First-principles data

* Ru2AlP (P4/mmm): r2SCAN meta-GGA volume 13 Å³/atom
* Mg3Ir2Cu (Cmmm): r2SCAN+rVV10 volume 15 Å³/atom
* Ti4RuAu (P4/mmm): MS-PBEl volume 16 Å³/atom
* KBaHgAs (F-43m): r2SCAN+rVV10 volume 31 Å³/atom
* In2MnZnF6 (Fm-3m): HSE06 hybrid DFT volume 15 Å³/atom
* Pb3SnSe3Te (R3m), (0001)-plane biaxial strain: -3%: PET-OMat-S (machine-learned potential) (remark: doubtful: the cell's symmetry or starting geometry may have kept it from a lower structure) volume 30 Å³/atom
* Zr3N4 (R-3m), (0001)-plane biaxial strain: -0.8%: PET-OMAD-S (machine-learned potential) volume 12 Å³/atom [measured: unstrained Zr3N4 (I-43d): volume = 10.94 Å³/atom (diffraction)]
* BaGdCuTe3 (Cmcm): r2SCAN+rVV10 volume 31 Å³/atom
* ZrSc3In2Al2 (I4mm): MS-B86bl volume 21 Å³/atom
* Gd3CuO6 (P-1): r2SCAN+U volume 13 Å³/atom
* Ga4SiC4 (P63mc): r2SCAN meta-GGA volume 12 Å³/atom
* In2H2O2SeS (Pm): r2SCAN meta-GGA volume 17 Å³/atom
* SnSi7C2 (Cm): PET-OMat-S (machine-learned potential) volume 17 Å³/atom
* K2FeO3 (C2/c): r2SCAN+U volume 15 Å³/atom
* NbWMo6 (P4/mmm): PET-OMat-S (machine-learned potential) volume 16 Å³/atom
* K4Tl3MnO8 (C2/m): r2SCAN meta-GGA volume 15 Å³/atom
* RbK2CdF5 (Immm): r2SCAN meta-GGA volume 19 Å³/atom
* NiRh4Bi5 (Cmcm): r2SCAN+rVV10 volume 20 Å³/atom
* GaAl4As4Sb (Imm2), (001)-plane biaxial strain: +1.5%: MACE-MPA-0 (machine-learned potential) volume 25 Å³/atom
* Ba5PuN4F2 (Amm2): r2SCAN meta-GGA volume 23 Å³/atom
* Ni4V2O9 (P-3c1): r2SCAN+U volume 10 Å³/atom
* TaSiNi12Ga2 (I4/mmm): DFT (PBEsol) volume 11 Å³/atom
* Sc3US6 (P21/m): r2SCAN meta-GGA volume 21 Å³/atom
* Cs3AuO (Pm-3m): BLYP+D3(BJ) volume 37 Å³/atom [measured: Cs3AuO (P63/mmc): volume = 37.49 Å³/atom (diffraction)]
* Cu2InO4 (I41/a): r2SCAN meta-GGA volume 10 Å³/atom
* scheelite-type NaReO4: r2SCAN meta-GGA volume 14 Å³/atom
* CsSrBi (P4/nmm): PBEsol+D3(BJ) volume 45 Å³/atom
* Y2Co2BeSi (C2/m): r2SCAN meta-GGA volume 16 Å³/atom
* Ni9PdPt2 (P4/mmm): r2SCAN meta-GGA volume 12 Å³/atom
* BeGeN2 (R3m): r2SCAN+rVV10 volume 9 Å³/atom
* Ru2NiCu5 (P3m1): DFT (PBEsol) volume 12 Å³/atom
* C51O (R3): HSE06 hybrid DFT volume 6 Å³/atom